Computed values

| Formula | Space group | Case | Method | Result | observed |
|---|---|---|---|---|---|
| MoP (molybdenum monophosphide) | Pnma, #62 | - | PBEsol+DMFT | largest long-lived d-shell local moment in the paramagnetic state 0.091 μ_B; maximum instantaneous local moment of a d shell 1.739 μ_B; ratio of the quasiparticle effective mass to the band mass 1.121 | - |
| Al₂Pt₃Sr | P6/mmm, #191 | - | r2SCAN meta-GGA | cell volume per atom 18.2 Å³/atom | volume = 18.02 Å³/atom (293 K, diffraction) |
| AgPd₂Sc₂ | C2/c, #15 | - | r2SCAN meta-GGA | CIELAB lightness 73; color coordinate a* 2; CIE b* 5; colour coordinate C* (CIELAB) 6 | - |
| Sn₅S₆ | C2/m, #12 | - | HSE06 hybrid DFT | computed lowest direct bandgap 0.98 eV; computed band gap with SOC 0.72 eV | - |
| Ti₄Ba₂O₉F₂ | C2/m, #12 | electron transport | HSE06+SOC | thermopower S with 1e+18 carriers/cm³ at 600 K -726 uV/K; thermopower S with 1e+19 carriers/cm³ at 600 K -528 uV/K; thermopower S with 1e+20 carriers/cm³ at 600 K -329 uV/K; thermopower S with 1e+21 carriers/cm³ at 600 K -124 uV/K | - |
| V2Cr2Al5 | Immm | +1% biaxial strain in the (001) plane | DFT (PBEsol) | net magnetic moment μ 0.20 μ_B/atom | - |
| MoSi2O6 | C2/c | - | r²SCAN+U | E_above_hull 85 meV/atom; crystallographic density D_x 3.73 g/cm³ | - |
| Ga₂Mg₃La | Immm, #71 | - | r2SCAN meta-GGA | ⟨V_Bader⟩(La) 25.6 Å3; ⟨V_Bader⟩(Mg) 9.4 Å3; ⟨V_Bader⟩(Ga) 42.4 Å3 | - |